Simulation summary

According to r²SCAN, SrIrO3 (space group R-3c) has an energy above hull (E_hull) of 57 meV per atom, a cohesive energy of the solid of 5.28 eV per atom, a N(EF) of 0.37 per eV per atom, a γ_bare of 4.35 mJ/(mol K²), a D_calc of 8.87 g/cc and a SOC-corrected formation energy of -1.822 eV per atom. Measurements on SrIrO3 (C2/c) find a Sommerfeld coefficient of 7 mJ/(mol K²) (roughly, from the heat capacity, on a polycrystal).
At the r2SCAN+U level, AgCu2IrCl8 (space group No. 2) shows an energy above hull (E_hull) of 49 meV per atom, a N(EF) of 0.52 per eV per atom, a γ_bare of 14.6 mJ/(mol K²), a D_calc of 4.34 g/cc and a SOC-corrected formation energy of -0.675 eV per atom.
According to r²SCAN, La2Ni2Zn3Al (space group No. 8) has an energy above hull (E_hull) of 17 meV per atom, a cohesive energy of the solid of 3.59 eV per atom, a N(EF) of 0.36 per eV per atom, a γ_bare of 6.88 mJ/(mol K²) and a D_calc of 6.90 g/cc.
At the r²SCAN level, Ta2PtCu (space group No. 25) shows an energy above hull (E_hull) of 87 meV per atom, a cohesive energy of the solid of 6.69 eV per atom, a N(EF) of 0.63 per eV per atom, a γ_bare of 5.96 mJ/(mol K²), a D_calc of 16.29 g/cc and a SOC-corrected formation energy of -0.320 eV per atom.
According to r²SCAN, V8Fe (space group No. 139) has an energy above hull (E_hull) of 2 meV per atom, a cohesive energy of the solid of 4.71 eV per atom, a N(EF) of 1.09 per eV per atom, a γ_bare of 23.04 mJ/(mol K²) and a D_calc of 6.61 g/cc.
According to r²SCAN, VRh2Ir (space group No. 63) has an energy above hull (E_hull) of 0.0 meV per atom, a cohesive energy of the solid of 6.14 eV per atom, a N(EF) of 0.48 per eV per atom, a γ_bare of 4.52 mJ/(mol K²), a D_calc of 13.77 g/cc and a SOC-corrected formation energy of -0.473 eV per atom.
At the r²SCAN level, TiAu2Zn (space group No. 123) shows an energy above hull (E_hull) of 16 meV per atom, a cohesive energy of the solid of 3.63 eV per atom, a N(EF) of 0.50 per eV per atom, a γ_bare of 4.76 mJ/(mol K²), a D_calc of 12.92 g/cc and a SOC-corrected formation energy of -0.400 eV per atom.
At the r²SCAN level, MnCuZnGa (space group No. 47) shows an energy above hull (E_hull) of 32 meV per atom, a cohesive energy of the solid of 3.00 eV per atom, a N(EF) of 0.26 per eV per atom, a γ_bare of 2.44 mJ/(mol K²) and a D_calc of 7.85 g/cc.
According to r²SCAN, ScZrRh (space group No. 63) has an energy above hull (E_hull) of 67 meV per atom, a cohesive energy of the solid of 5.70 eV per atom, a N(EF) of 0.68 per eV per atom, a γ_bare of 4.83 mJ/(mol K²) and a D_calc of 6.97 g/cc.
At the r²SCAN level, Fe2Ni5Ga (space group Fmmm) shows an energy above hull (E_hull) of 30 meV per atom, a cohesive energy of the solid of 4.60 eV per atom, a N(EF) of 0.61 per eV per atom, a γ_bare of 11.60 mJ/(mol K²) and a D_calc of 8.82 g/cc.
At the r²SCAN level, Sr2PtZn7 (space group No. 115) shows an energy above hull (E_hull) of 58 meV per atom, a cohesive energy of the solid of 2.31 eV per atom, a N(EF) of 0.45 per eV per atom, a γ_bare of 10.5 mJ/(mol K²), a D_calc of 6.94 g/cc and a SOC-corrected formation energy of -0.342 eV per atom.
According to r²SCAN, TaO (space group No. 221) has an energy above hull (E_hull) of 23 meV per atom, a cohesive energy of the solid of 7.56 eV per atom, a N(EF) of 0.27 per eV per atom, a γ_bare of 1.26 mJ/(mol K²), a D_calc of 13.17 g/cc and a SOC-corrected formation energy of -2.155 eV per atom.
At the r²SCAN level, SrNi2Sb2 (space group I4/mmm) shows an energy above hull (E_hull) of 7 meV per atom, a cohesive energy of the solid of 3.80 eV per atom, a N(EF) of 0.46 per eV per atom, a γ_bare of 5.45 mJ/(mol K²), a D_calc of 7.00 g/cc and a SOC-corrected formation energy of -0.563 eV per atom.
At the r²SCAN level, Sc2ZnAl (space group No. 225) shows an energy above hull (E_hull) of 0.0 meV per atom, a cohesive energy of the solid of 3.73 eV per atom, a N(EF) of 0.60 per eV per atom, a γ_bare of 5.64 mJ/(mol K²) and a D_calc of 4.00 g/cc.
At the r²SCAN level, Pt7CuBi2Sb2 (space group I4/mmm) shows an energy above hull (E_hull) of 33 meV per atom, a cohesive energy of the solid of 4.70 eV per atom, a N(EF) of 0.59 per eV per atom, a γ_bare of 16.8 mJ/(mol K²), a D_calc of 14.03 g/cc and a SOC-corrected formation energy of -0.207 eV per atom.
According to r2SCAN+rVV10, Ag2AuSbSe4 (space group No. 82) has an energy above hull (E_hull) of 124 meV per atom, a cohesive energy of the solid of 3.02 eV per atom, a N(EF) of 0.02 per eV per atom, a γ_bare of 0.48 mJ/(mol K²), a D_calc of 6.55 g/cc and a SOC-corrected formation energy of -0.042 eV per atom.